First-principles data

DFT-LDA predicts that a neutral Rb vacancy (site 1 of 2) in triclinic RbSbS$_2$ (space group P$\bar{1}$) (simulation box of 32 atoms) has a calculated widest gap near the Fermi level of 1.340 eV and a calculated gap between filled and empty levels of 0.047 eV.
RS-DDH gives rhombohedral strontium lanthanum zirconium oxide SrLa$_2$ZrO$_6$ (space group R3) a calculated widest gap near the Fermi level of 6.379 eV and a calculated gap between filled and empty levels of 6.379 eV.
r2SCAN+D3(BJ) predicts that Al incorporated on the Sn sublattice (next to 2 S and 4 Se) in triclinic Sn$_3$Ti$_2$S$_4$Se$_6$ (space group P1) (1-in-6 replacement) has a calculated widest gap near the Fermi level of 0.428 eV and a calculated gap between filled and empty levels of 0.000 eV.
HSE gives a neutral In antisite on the Ga site (site 1 of 2) in orthorhombic indium gallium nitride InGaN$_2$ (space group Amm2) (simulation box of 32 atoms) a calculated widest gap near the Fermi level of 1.372 eV and a calculated gap between filled and empty levels of 1.372 eV. As measured, In0.5Ga0.5N (alloy, wurtzite, P63mc) has a band gap of 1.75 eV (film, 295 K, optical absorption).
HSE06+D3 predicts that a neutral Pt vacancy in trigonal PtZrS$_3$Se (space group P3m1) (simulation box of 24 atoms) has a calculated widest gap near the Fermi level of 0.776 eV and a calculated gap between filled and empty levels of 0.776 eV.
TPSS gives trigonal TiSi$_7$C$_8$ (space group P3m1) a calculated widest gap near the Fermi level of 0.842 eV and a calculated gap between filled and empty levels of 0.842 eV.
HSE predicts that monoclinic lanthanum yttrium lutetium oxide La$_4$YLuO$_9$ (space group Cm) has a calculated widest gap near the Fermi level of 5.436 eV and a calculated gap between filled and empty levels of 5.436 eV.
B3PW91 gives tetragonal strontium tin oxide Sr$_2$SnO$_4$ (space group P4$_2$/ncm) a calculated widest gap near the Fermi level of 4.799 eV and a calculated gap between filled and empty levels of 4.799 eV. In experiments on Sr2SnO4 (Cmce), the optical gap is 4.6 eV (roughly, at an unstated temperature, by optical absorption).
HSE predicts that rock salt InN has a calculated widest gap near the Fermi level of 1.109 eV and a calculated gap between filled and empty levels of 1.109 eV. Experimentally, InN (P63mc) has a band gap of 0.7 eV (300 K, direct).
r²SCAN predicts that monoclinic AlGa$_2$NP$_2$ (space group Cm) has a calculated widest gap near the Fermi level of 0.236 eV and a calculated gap between filled and empty levels of 0.236 eV.
r2SCAN+D4 gives monoclinic Al$_2$Ga$_6$NP$_7$ (space group Pm) a calculated widest gap near the Fermi level of 1.120 eV and a calculated gap between filled and empty levels of 1.120 eV.
HSE gives a neutral Ca vacancy (next to 1 As, 3 Br and 2 P) in monoclinic Ca$_4$PAsBr$_2$ (space group P2/m) (simulation box of 32 atoms) a calculated widest gap near the Fermi level of 1.452 eV, a calculated gap between filled and empty levels of 0.719 eV, a net spin moment of the cell of 2 μB and a largest spin moment on one atom of 0.239 μB.
r2SCAN-L gives a neutral Cd interstitial in MgCd2Se3 (space group Cm) (24-atom cell) a calculated widest gap near the Fermi level of 0.730 eV and a calculated gap between filled and empty levels of 0.000 eV.
GW (G₀W₀@r2SCAN) gives Br substituting for O (site 1 of 2) in SiO2 (space group P6322) (1 in 24) a calculated widest gap near the Fermi level of 4.150 eV and a calculated gap between filled and empty levels of 3.531 eV. When undoped SiO2 (phase not stated) is measured, the band gap is 9.0 eV (300 K).
HSE gives Ga incorporated on the In sublattice (next to 4 Sb) in monoclinic Al$_2$In$_2$AsSb$_3$ (space group Pm) (1-in-8 replacement) a calculated widest gap near the Fermi level of 0.521 eV and a calculated gap between filled and empty levels of 0.521 eV.
HSE predicts that triclinic GaIn$_4$BAs$_6$ (space group P1) has a calculated widest gap near the Fermi level of 0.302 eV and a calculated gap between filled and empty levels of 0.302 eV.
HSE gives In substituting for Mg in MgLaCuP2 (space group P3m1) (1 in 6) a calculated widest gap near the Fermi level of 0.572 eV and a calculated gap between filled and empty levels of 0.000 eV.
HSE predicts that Si substituting for O in cubic SrTiO3 (space group Pm-3m) (1 in 24) (remark: doubtful) has a calculated widest gap near the Fermi level of 1.292 eV. Measurements on undoped SrTiO3 (Pm-3m) find a band gap of 3.2 eV (powder, photoelectrochemical photocurrent spectrum).
r²SCAN gives H incorporated on the O sublattice (3-fold site) in orthorhombic indium gallium zinc oxide InGaZnO$_4$ (space group Cmcm) (with 12.5% hydrogen) a calculated widest gap near the Fermi level of 2.119 eV and a calculated gap between filled and empty levels of 0.000 eV. In the lab, undoped InGaZnO4 (R-3m) shows a band gap of 3.27 eV (powder, optical gap).
HSE gives Sb incorporated on the Po sublattice in cubic PoO$_2$ (space group Fm$\bar{3}$m) (1-in-16 replacement) (remark: doubtful) a calculated widest gap near the Fermi level of 1.036 eV.
MS-B86bl gives a neutral Ba vacancy (site 2 of 2) in orthorhombic barium zirconium titanium oxide Ba$_3$ZrTi$_2$O$_9$ (space group Amm2) (simulation box of 30 atoms) a calculated widest gap near the Fermi level of 2.664 eV and a calculated gap between filled and empty levels of 0.000 eV.
HSE gives neutral Cu in an interstitial position in tetragonal silver tantalum niobium sulfide Ag$_6$TaNbS$_8$ (space group P$\bar{4}$m2) (simulation box of 32 atoms) a calculated widest gap near the Fermi level of 2.187 eV and a calculated gap between filled and empty levels of 0.000 eV.
AK13 gives Te incorporated on the Se sublattice in monoclinic Sn$_2$ZrS$_4$Se$_2$ (space group C2/m) (1-in-12 replacement) a calculated widest gap near the Fermi level of 0.929 eV and a calculated gap between filled and empty levels of 0.929 eV.
GGA-PBEsol gives a neutral Sb vacancy (9-fold site) in monoclinic cesium potassium silver antimonide Cs$_3$KAg$_2$Sb$_2$ (space group Pm) (simulation box of 32 atoms) (remark: doubtful: the moment doesn't fit the electron count, so bands are partly filled on this k-mesh) a calculated widest gap near the Fermi level of 0.719 eV and a calculated gap between filled and empty levels of 0.000 eV.